In3ZrY12 [No. 123]
functional: r²SCAN
ω_p: 1.78 eV
root mean square (RMS) electron velocity on the Fermi surface: 2.10 ×10⁵ m/s
ρλ: 37.0 ×10⁻¹⁶ Ω m²
ω_p,min: 1.77 eV
highest plasma frequency ω_p in any direction: 1.79 eV
best-axis ρλ: 35.6 ×10⁻¹⁶ Ω m²

ordered InTe0.5Se0.5 [No. 166]
functional: HSE06
theoretical bandgap: 0.00 eV

ordered AgAlTe1.5S0.5 [No. 5], aluminum-site silicon
functional: r2SCAN+rVV10 with HSE06 band edges
(+1/−1) level relative to the valence band maximum: 1.54 eV
(+1/−1) level's depth below the conduction band minimum: 0.62 eV

MgCdScN [P2/m], 3 + 3 superlattice
functional: HSE06
E_form: 0.06 eV per atom

SrCa2SnBr8 [P2/m]
functional: r2SCAN+rVV10 shifted to the HSE06 gap
photon energy at which the direct absorption coefficient reaches 1 μm⁻¹: 3.99 eV
theoretical onset–gap separation (E_onset − E_gap): 0.01 eV
photon energy at which the direct absorption coefficient reaches 10 μm⁻¹: 4.18 eV
coefficient of direct absorption for 589 nm light: 0.00 per μm
ideal solar cell efficiency for a 0.5 μm thick absorber with direct absorption only: 0.0 %

Mg2AgIn8 [P4/mmm]
functional: r²SCAN
volume per atom: 24.4 Å³ per atom

LaCuO3 [R-3c]
functional: r²SCAN
mean onsite force constant of the lanthanum atoms: 155 N/m
mean onsite force constant of the copper atoms: 324 N/m
mean onsite force constant of the oxygen atoms: 147 N/m

UTeS [No. 62]
functional: r²SCAN
net magnetization: 0.00 μB per atom
measured: saturation moment per atom = 0.5167 μB (magnetisation)

3C-silicon carbide, lithium diffusing interstitially, charge state +1
functional: HSE06
remark: this method missed its lab check
E_m (3D): 2.01 eV

GaAgSe2O8 [No. 12], (001)-plane biaxial strain: -1%
functional: r2SCAN+D3(BJ)-ATM
total energy per atom referenced to zero strain: 1.226 meV atom⁻¹
average in-plane stress (tensile positive): -1.518 GPa

Nb4Cr2Si5 [Ibam]
functional: r²SCAN
remark: metallic, and in good metals electrons carry most of the heat
K/μ: 1.47
longitudinal sound velocity: 7.17 km/s
shear wave velocity: 4.28 km/s
average acoustic velocity: 4.74 km/s
Debye temperature T_D: 579 K
theoretical minimum κ_L: 1.5 W/m·K

Y3RhSn2 [Pnma]
functional: r²SCAN
average QTAIM charge of Y: 1.60 e
average QTAIM charge of Rh: -1.64 e
average QTAIM charge of Sn: -1.58 e

Sc3OCl7 [No. 156]
functional: r2SCAN+rVV10
valence-band hole effective mass within the ab plane: 2.8 mₑ
hole effective mass along c: 22 mₑ

Hf3Si2/GaAs(110) metal-semiconductor junction
functional: r²SCAN
interface energy per unit area: 0.875 J/m2

ZrY2K2Se6 [No. 12]
functional: r2SCAN+rVV10
V_zz(K): -1.43 ×10²¹ V/m²
K-site field-gradient asymmetry parameter: 0.13
magnitude of the K quadrupole coupling constant: 2.08 MHz
highest pure quadrupole resonance frequency of potassium: 1.04 MHz
V_zz(Y): 0.85 ×10²¹ V/m²
Y-site field-gradient asymmetry parameter: 0.26

CuEu [No. 221]
functional: r²SCAN
net magnetization: 3.67 μB per atom

Ni3IrZr2Si4 [No. 115], neutral interstitial hydrogen atom, 40-atom simulation cell, with respect to the elemental phases
functional: SevenNet-0 (machine-learned potential)
energy of formation: 0.67 eV

NiFeGe4 [No. 140]
functional: r²SCAN
V_zz(Fe): 2.15 ×10²¹ V/m²
Fe-site field-gradient asymmetry parameter: 0.00
V_zz(Ni): -2.39 ×10²¹ V/m²
Ni-site field-gradient asymmetry parameter: 0.00
magnitude of the Ni quadrupole coupling constant: 9.36 MHz
highest pure quadrupole resonance frequency of nickel: 4.68 MHz

barium zincate (BaZnO2) [No. 63], (010)-plane biaxial strain: +2%
functional: AM05
total energy per atom referenced to zero strain: 5.601 meV atom⁻¹
average in-plane stress (tensile positive): 3.168 GPa

AlAu4Mg3Sr2 [No. 115]
functional: r²SCAN
electronic density of states at the Fermi level N(E_F): 0.43 per eV per atom

IrYb6O12 [No. 148]
functional: r²SCAN
E_form: -2.94 eV per atom

Hg2AgBS4 [No. 31], silver-site vacancy, under the most favorable growth conditions for the defect
functional: r2SCAN with HSE06 band edges
remark: further charges may be stable
charge-state +3 formation energy (E_F at the VB maximum): 0.04 eV
charge-state +2 formation energy (E_F at the VB maximum): 0.29 eV
charge-state +1 formation energy (E_F at the VB maximum): 0.54 eV
charge-state -1 formation energy (E_F at the VB maximum): 1.26 eV

orthorhombic potassium aluminate, (001)-plane biaxial strain: +0.8%
functional: r2SCAN+rVV10
total energy per atom referenced to zero strain: 0.587 meV atom⁻¹
average in-plane stress (tensile positive): 0.838 GPa

C8H8O2Te2 [P-1], at 3 GPa
functional: rVV10
density of states N(E) averaged over approximately E_F ± 0.4 eV: 0.095 states/eV per atom